| compound | space group | method | energy of formation [eV/atom] | experiment |
|---|---|---|---|---|
| Ba2ScHfO6 | Fm-3m, cubic | r2SCAN | -3.35 | - |
| LiRa3Zr5Ta3O21 | Cmc2_1, orthorhombic | r2SCAN | -3.41 | - |
| CsBiCl4 | C2/c, monoclinic | r²SCAN+rVV10 | -1.64 | - |
| BiTeCl | P6_3mc, hexagonal | HSE06+D3 | -0.64 | formation enthalpy -165.2 kJ/mol (298 K, from decomposition vapour pressure data) |
| TiOF2 | C222_1, orthorhombic | r2SCAN | -3.54 | - |
| LaC2IO6 | C2/c, monoclinic | r2SCAN | -1.89 | - |
| La12ZrCo7 | R-3, rhombohedral | r2SCAN | 0.03 | - |
| Y3Ag4Si4 | Immm, orthorhombic | r2SCAN | -0.49 | - |
| Ta4C2AsP | P-6m2, hexagonal | r2SCAN | -0.75 | - |
| Sn4S2SeTe | R3m, rhombohedral | PBEsol | -0.40 | - |
| BaSn5 | P6/mmm, hexagonal | r²SCAN+D3 | -0.32 | - |
| Y4Ti3O12 | R-3, rhombohedral | HSE06 | -3.54 | - |
| Sr2CuF8 | P-1, triclinic | r2SCAN | -2.84 | - |
| Ra2H3Cl | P-3m1, trigonal | r2SCAN | -1.15 | - |
| Ba2GeTe2F2 | P-4m2, tetragonal | HSE06 | -2.25 | - |
| AgMgIn4Se8 | R3m, rhombohedral | r²SCAN+rVV10 | -0.67 | - |